First-principles data

Formula & Symmetry & Case & Method & Volume [Å³/atom] & observed \\
\hline
tetragonal Tl₂MgF₄ & I4/mmm, No. 139 & - & LDA & 15.4 & - \\
trigonal La₂Pd₁₂Sb₇ & P3̄, No. 147 & - & r²SCAN & 19.9 & - \\
La2CuSn3 & Fmmm & - & r²SCAN & 27.4 & - \\
Zr2BeGeTe & P-6m2 & - & r2SCAN+rVV10 & 18.7 & - \\
cubic YIr₃ & Pm3̄m, No. 221 & - & r²SCAN & 16.4 & - \\
triclinic P₁₅H & P1̄, No. 2 & - & r2SCAN+rVV10 & 20.6 & - \\
tetragonal ordered Hf₀.₂₅Zr₀.₇₅MoN & I4mm, No. 107 & - & MACE-MPA-0 (machine-learned potential) & 13.5 & - \\
monoclinic Tl₃Mg₂UTe₆ & C2/m, No. 12 & - & r2SCAN+rVV10 & 32.1 & - \\
trigonal LiYPt₂Ga₂ & P3̄m1, No. 164 & - & r²SCAN & 17.5 & - \\
rhombohedral Y₂CoOs₃ & R3̄m, No. 166 & - & r²SCAN & 17.3 & - \\
orthorhombic LaYGaAl & Amm2, No. 38 & - & r²SCAN & 27.0 & - \\
orthorhombic CsRbMgGeTe₄ & I222, No. 23 & - & r2SCAN+rVV10 & 36.2 & - \\
monoclinic Sc₂BiSbTe₆ & Pm, No. 6 & - & rev-vdW-DF2 & 31.5 & - \\
tetragonal MgBePb₂P₄ & I4̄, No. 82 & - & PET-OMAD-S (machine-learned potential) & 23.2 & - \\
forsterite (Mg2SiO4) & Pnma & - & PBEsol & 10.4 & volume = 10.34 Å³/atom (diffraction) \\
tetragonal Zr₈Pd₃Au & P4/mmm, No. 123 & - & r²SCAN & 20.3 & - \\
trigonal NaScS₂ & P3̄m1, No. 164 & - & rev-vdW-DF2 & 20.2 & - \\
tetragonal ordered Mg₀.₂Cd₀.₄Hg₀.₄Te & I4̄m2, No. 119 & +2% uniaxial strain along [001] & HSE06 & 35.2 & - \\
Cs3Bi2I6Cl3 & P-3m1 & - & r2SCAN+D4 & 42.6 & - \\
tetragonal Ta₂W₂Mo & I4mm, No. 107 & - & PBEsol & 16.3 & - \\
trigonal Ca₂CdO₃ & P3̄m1, No. 164 & - & r²SCAN & 13.5 & - \\
hexagonal lithium vanadium disulfide & P6₃/mmc, No. 194 & - & r2SCAN+rVV10 & 14.7 & LiVS2 (P-3m1): volume = 15.19 Å³/atom (diffraction) \\
CaMg2Sb2 & P-3m1 & +1% biaxial strain in the (0001) plane & PBEsol & 28.2 & unstrained CaMg2Sb2 (P-3m1): volume = 28.51 Å³/atom (diffraction) \\
LaVO4 & I41/a & at 1.5 GPa & vdW-DF3-opt1 & 13.2 & LaVO4 (P21/c) at ambient pressure: volume = 13.90 Å³/atom (293 K, diffraction) \\
orthorhombic Pd₈In₂As & Immm, No. 71 & - & r²SCAN & 16.2 & - \\
MgPb4SSe4 & I4/m & - & HSE06 & 27.2 & - \\
tetragonal Ag₂(SH)Cl & P4mm, No. 99 & - & r2SCAN+rVV10 & 18.1 & - \\
antiperovskite Ba3SnO & Pm-3m & - & LDA & 30.7 & volume = 32.34 Å³/atom (diffraction) \\
RbInS2 & C2/c & - & RPBE & 33.3 & volume = 29.33 Å³/atom (diffraction) \\
B2 TiRu & - & -1.5% uniaxial strain along [111] & SevenNet-l3i5 (machine-learned potential) & 14.6 & unstrained TiRu (Pm-3m): volume = 14.42 Å³/atom (diffraction) \\
monoclinic Ca₅MnO₆ & C2/m, No. 12 & - & r2SCAN+U & 13.3 & - \\
Al5PAs3Sb & Imm2 & - & PBEsol & 23.5 & - \\